Computed values

- V₄SbTe₈ [No. 216]: HSE06 calculated band gap E_g 0.00 eV
- Zr₃Co₂Pd [No. 123]: r2SCAN elastic constant C11 190 GPa, elastic constant C12 90.7 GPa, elastic constant C13 117 GPa, elastic constant C33 213 GPa, elastic constant C44 54.1 GPa, elastic constant C66 54.3 GPa
- α′-Ga₂S₃ [No. 9], at a pressure of 4 GPa: PBEsol minimum optical phonon frequency ω_min at the Γ point (imaginary modes negative) 66.37 cm-1, ε_∞ (isotropic average) 6.846, static refractive index n(0) averaged over directions 2.616; vs lab value: Ga2S3 (γ, F-43m) at ambient pressure: electronic permittivity = 5.8 (298 K, infrared reflectivity)
- CsCl-type TlBr [Pm-3m]: r2SCAN elastic stiffness constant C33 42.2 GPa, elastic stiffness constant C44 8.6 GPa, elastic stiffness constant C66 8.6 GPa; vs lab value: C44 = 7.56 GPa (cubic, single crystal, 293 K)
- LiNbO2 [R3m]: r2SCAN wavenumber of the most intense Raman band 448 cm-1, integrated intensity of the strongest Raman line as a percentage of the total 64, Raman efficiency of the strongest peak 1400 ×10⁻⁹ per cm per sr, total Raman efficiency S_tot 2200 ×10⁻⁹ per cm per sr, average high-frequency dielectric constant ε_∞ 8.16
- TaFeCoZn [No. 216]: r2SCAN calculated band gap E_g 0.00 eV
- CsKS [No. 131]: SG4 minimum optical phonon frequency ω_min at the Γ point (imaginary modes negative) 44.73 cm-1, ε_∞ (isotropic average) 3.395, static refractive index n(0) averaged over directions 1.843
- Au₂HfTe₃ [No. 12]: HSE06+SOC relaxation-time-normalized electrical conductivity of the undoped crystal at 600 K 0.010 ×10¹⁸ per Ω m s, relaxation-time-normalized electrical conductivity of the undoped crystal at 900 K 0.19 ×10¹⁸ per Ω m s
- half-Heusler ZrPdPb: Slack's formula on r2SCAN's elastic constants lattice thermal conductivity at room temperature from the Slack model 11.2 W m⁻¹ K⁻¹
- Y₄Al₂O [No. 139], at the lattice parameters of Y₄In₂O: WC (remark: doubtful: the average over energy may be far from the value at the Fermi level itself, and can even change the other way) DOS within ~0.2 eV of E_F 0.589 states/eV per atom
- ordered Mg₂In₂.₅Ga₀.₅ [No. 2], neutral antisite In on the Mg sublattice (InMg) (next to 1 Ga, 8 In and 3 Mg), 30-atom supercell: r2SCAN DOS within ~0.4 eV of E_F 0.367 states/eV per atom
- Na₂InAcF₈ [No. 10]: r2SCAN+SOC valence-band spin splitting 0.00 meV, valence-band spin-splitting strength α_v 0.00 eV Å, spin splitting Δ_CB 0.00 meV, spin-splitting coefficient α for conduction electrons 0.00 eV Å
- ScHfNi₂Sn₂ [No. 156]: r2SCAN per-atom electron population of the occupied Sc(3d) states 1.9, mean energy of the filled scandium 3d states measured from the Fermi level -1.80 eV, per-atom electron population of the occupied Hf(5d) states 3.1, mean energy of the filled hafnium 5d states measured from the Fermi level -2.18 eV, per-atom electron population of the occupied Ni(3d) states 8.9, mean energy of the filled nickel 3d states measured from the Fermi level -1.76 eV
- BaGa₂Si₂O₈ [No. 15]: r2SCAN barium electric field gradient (V_zz) -7.27 ×10²¹ V/m², asymmetry parameter of the electric field gradient at Ba 0.72, modulus of the barium nuclear quadrupole coupling e²Qq/h 41.5 MHz, highest Ba NQR frequency 22.5 MHz
- Mn₃Ni(10-10) surface [No. 194], terminated by MnNi over 2 Mn: r2SCAN surface energy γ 1.92 J/m²
- La₃PdIn₁₁ [No. 123]: r2SCAN density of states at the Fermi level 0.44 per eV per atom
- Nb2Ag [I4/mcm]: PBEsol G_H 45.65 GPa, VRH Young's modulus 125.9 GPa, elastic stiffness constant C11 214.2 GPa, elastic stiffness constant C12 166.6 GPa, elastic stiffness constant C13 136.5 GPa, elastic stiffness constant C33 255.8 GPa
- ordered K₀.₅Na₀.₅PbBr₃ [No. 146], uniaxial strain ∥ [1-100]: +2.4%, transverse dimensions constant: r2SCAN minimum optical phonon frequency ω_min at the Γ point (imaginary modes negative) 40.07 cm-1, ε_∞ (isotropic average) 3.759, static refractive index n(0) averaged over directions 1.939
- YTaN [No. 129]: r2SCAN E_form -1.21 eV atom⁻¹
- HfS₂ [No. 227]: r2SCAN+D3(BJ) (remark: without LO-TO splitting) highest-frequency Γ mode without LO–TO splitting 341 cm-1; vs lab value: HfS2 (P-3m1): highest zone-centre phonon = 338 cm⁻¹ (Raman at room temperature)
- BaIn₂O₄ [No. 11], Ni substituting for In (NiIn), on the 2e position, fractional coordinates 0.84, 0.25, 0.89: r2SCAN with HSE06 band edges number of unpaired electrons per defect of charge +1 0.00, number of unpaired electrons per defect of charge 0 1, number of unpaired electrons per defect of charge -1 2
- YCu₂Si [No. 59]: r2SCAN E_form -0.53 eV atom⁻¹
- monoclinic ZrO₂, C substituting for O next to an interstitial F atom (C_O–Fᵢ): PBE0 (remark: C_O–F_i(+3) can rearrange into a lower defect; C_O–F_i can rearrange into a lower defect; the host may rearrange around C_O(+4); F_i can rearrange into a lower defect) binding energy for (C_O–Fᵢ)[3+] formed from C_O[4+] + Fᵢ[-] (isolated defects minus complex) 2.41 eV
- Sr2NpS4 [Pbam]: r2SCAN+rVV10 cohesive energy per atom 5.22 eV atom⁻¹, crystallographic density D_x 4.85 g/cm3, formation energy with SOC -2.226 eV atom⁻¹
- VFeIrGa [F-43m]: r2SCAN shortest Fe–Ga distance 2.58 Å, shortest V–Fe distance 2.58 Å, shortest V–Ir distance 2.58 Å
- Ag₂CdGeSe₃Te [No. 8], +1% strain applied along the [100] axis: SOGGA calculated band gap E_g 0.00 eV
- Ba₂O(O₂) [No. 12]: r2SCAN crystallographic density D_x 5.69 g/cm3, energy relative to the most stable decomposition products 7 meV atom⁻¹, cohesive energy per atom 4.87 eV atom⁻¹
- AgZnCr4Se8 [F-43m]: r2SCAN shear modulus G 21.6 GPa, Young's modulus of elasticity 59.2 GPa, Poisson ratio 0.37, crystallographic density D_x 5.64 g/cm3, bulk modulus 74.6 GPa, universal anisotropy factor A_U 0.09
- BaAgScSe₃ [No. 11], antisite Ba on the Ag sublattice (BaAg), at the defect's most favorable μ limit: r2SCAN+rVV10 with HSE06 band edges formation energy at the VBM for charge state +1 2.65 eV, formation energy at the VBM for charge state 0 4.04 eV
- Cs₃LiTi₇O₁₆ [No. 1], Li vacancy (VLi), at the defect's most favorable μ limit: r2SCAN with HSE06 band edges (remark: further charges may be stable) formation energy at the VBM for charge state +3 -0.24 eV, formation energy at the VBM for charge state +2 0.67 eV, formation energy at the VBM for charge state +1 1.77 eV, formation energy at the VBM for charge state 0 2.05 eV, formation energy at the VBM for charge state -1 3.06 eV
- Ba₂MnO₄ [No. 139], temp. 300 K: r2SCAN+U phonon frequency at 50% of cumulative κ_lat (grain size 100 nm) 86 cm-1, phonon frequency at 90% of cumulative κ_lat (grain size 100 nm) 331 cm-1
- MgHfIn2 [P4/mmm]: r2SCAN mean ε2 over 800–2500 nm (interband only, no Drude term) 19